First-principles data

Cu2MgS4Zr [I-4] by r²SCAN => E_form -1.11 eV/atom
ordered W0.5Mo0.5GeSi [Cm] by HSE06 (remark: doubtful: it includes the strain energy of another functional's geometry) => E_form -0.25 eV/atom
LiNb2O5 [P-1] by r²SCAN => E_form -2.74 eV/atom
SbYZr [I4/mmm] by r2SCAN+rVV10 => E_form -0.96 eV/atom
RhSnS4 [C2/m] by r2SCAN+rVV10 => E_form -0.45 eV/atom
NbScSi [I4/mmm] by r²SCAN => E_form -0.67 eV/atom
Y12Co6Al [Im-3] by r²SCAN => E_form -0.11 eV/atom
LaSi3 [Pmmn] by PBEsol => E_form -0.37 eV/atom
AgOPt3 [P2/m] by r²SCAN => E_form -0.19 eV/atom
ordered Zr0.2Ti0.8Fe [P4/mmm] by r²SCAN => E_form -0.15 eV/atom
pyrochlore yttrium hafnate [Fd-3m] by r²SCAN => E_form -3.83 eV/atom
AlGa4Mg [P6/mmm] by r²SCAN => E_form 0.04 eV/atom
CrLa2MoO8 [C2] by HSE06 (remark: doubtful) => E_form -2.72 eV/atom
InSbS4 [I-4] by PBEsol+D3(BJ) (remark: doubtful: it includes the strain energy of another functional's geometry) => E_form -0.28 eV/atom
L12 scandium trialuminide by PBE => E_form -0.46 eV/atom; vs expt.: formation enthalpy = -174 kJ/mol (L12 ordered cubic, 300 K)
EuGa2Se4 [Fddd] by r2SCANh => E_form -1.26 eV/atom
Zr4MoIn3 [P4/mmm] by r²SCAN => E_form -0.32 eV/atom
In2MgO6Si [I4/m] by WC => E_form -2.05 eV/atom
CaRe2O8 [P213] by r²SCAN => E_form -2.16 eV/atom
AgAu14Ga [Amm2] by r²SCAN => E_form -0.02 eV/atom
Ag2Bi3In4Ni2Sb [C2] by BEEF-vdW => E_form 0.07 eV/atom
Cl4CsF [C2/m] by r2SCAN+rVV10 => E_form -1.09 eV/atom
Ag16Cu8O32OsP7 [P1] by r2SCANh => E_form -1.18 eV/atom
PdSb3Se6 [P2_1/m] by r2SCAN+rVV10 => E_form -0.25 eV/atom